Rubidium's first ionization energy is 4.18 eV. Xenon has a first ionization energy of 12.13 eV. The element gallium has a first ionization energy of 6.00 eV. The first ionization energy of carbon is 11.26 eV.